SevenNet-0 (machine-learned potential) gives CuAgSi₄Sb₆ [Cm] a formation energy of 0.2 eV per atom.

DFT-PBEsol gives L12 Ni₃In (ferromagnetic order) a formation energy of -0.1 eV per atom. As measured, Ni3In (P63/mmc) has a formation enthalpy of -47.1 kJ/mol (at 298 K).

r²SCAN+rVV10 predicts that BaSrBiInSeS4 [Cmc21] has a formation energy of -1.5 eV per atom.

r²SCAN+U+rVV10 gives SnV₂O₅ [P2₁/c] a formation energy of -2.3 eV per atom.

DFT-r2SCAN gives Hf₃CoRhCuAl₃ [P-6] a formation energy of -0.6 eV per atom.

PET-OMAD-S (machine-learned potential) gives PtSn [P2₁3] a formation energy of -0.3 eV per atom. In experiments on PtSn (P63/mmc), the formation enthalpy is -117.2 kJ/mol (298 K, direct calorimetry).

PET-OMat-S (machine-learned potential) gives Nb₆W [C2/m] a formation energy of 0.0 eV per atom.

DFT-r2SCAN gives Sc2Pd6Pt [Fmmm] a formation energy of -0.7 eV per atom.

DFT-r2SCAN predicts that Mg8Sn3Si [Pm-3m] has a formation energy of -0.2 eV per atom.

PET-MAD-S 1.6 (machine-learned potential) predicts that ferruccite (sodium borofluoride) has a formation energy of -3.2 eV per atom. In experiments on NaBF4 (Cmcm), the formation enthalpy is -1844.7 kJ/mol, or -3.1865 eV/atom (298 K).

DFT-r2SCAN gives Cs3RbPb5Po(CO3)4F4 [R3m] a formation energy of -1.8 eV per atom.

r²SCAN+rVV10 predicts that Ta₂MoCo [P4/mmm] has a formation energy of -0.1 eV per atom.

optPBE-vdW gives GeCO₄ [I-4] (remark: doubtful: it includes the strain energy of another functional's geometry) a formation energy of -1.4 eV per atom.

HSE06+D3 predicts that (NH4)2TiF6 [P-3m1] has a formation energy of -1.8 eV per atom.

PET-OMAD-S (machine-learned potential) gives HfZrPt₂GaBi [I-4] a formation energy of -0.8 eV per atom.

DFT-r2SCAN predicts that Nb2Co5NiAl4 [I4/mmm] has a formation energy of -0.4 eV per atom.

optB88-vdW gives HfTi₂Al₄ [I4/mmm] a formation energy of -0.4 eV per atom.

DFT-r2SCAN predicts that ordered BaIn₁.₅Al₂.₅ [P-4m2] has a formation energy of -0.3 eV per atom.

DFT-PBEsol predicts that Ba₂LiAg₃In₄ [P-4m2] has a formation energy of -0.3 eV per atom.

DFT-r2SCAN gives Be4CdPo3Te2 [Imm2] a formation energy of -0.3 eV per atom.

DFT-r2SCAN gives Mo₄AgB₄Sb [I-42m] a formation energy of -0.3 eV per atom.

DFT-r2SCAN predicts that Sr3As2 [R-3c] has a formation energy of -1.3 eV per atom. Measurements on Sr3As2 (phase not stated) find a formation enthalpy of -147.3 kcal/mol, or -1.278 eV/atom (298 K).

optB88-vdW gives ScPd2Ga [P4/mmm] a formation energy of -0.8 eV per atom.

DFT-PBEsol gives Ca2HgO2Cl2 [C2/m] a formation energy of -2.1 eV per atom.

r²SCAN+rVV10 gives RbTeS₃ [P-1] a formation energy of -0.5 eV per atom.

LAK predicts that Heusler Ni2TiGa [Fm-3m] has a formation energy of -0.5 eV per atom. Measurements on it find a formation enthalpy of -170 kJ/mol (by high-temperature direct reaction calorimetry).

BLYP gives Mg₂PtAg [Fm-3m] a formation energy of -0.7 eV per atom.

DFT-r2SCAN gives Cu2CdSiO4 [C2/m] a formation energy of -1.5 eV per atom.

DFT-r2SCAN predicts that RhGa2Al6 [P-62m] has a formation energy of -0.3 eV per atom.

DFT-r2SCAN predicts that TlCuS [P4/nmm] has a formation energy of -0.3 eV per atom. In experiments on TlCuS (P4/nmm), the formation enthalpy is -88.31 kJ/mol (298 K, EMF of cells with a Cu+ solid electrolyte).

r²SCAN+D3(BJ) gives HfMoS₄ [Pm] a formation energy of -1.2 eV per atom.

DFT-r2SCAN predicts that Ba₂Au₃In₂ [C2/m] has a formation energy of -0.6 eV per atom.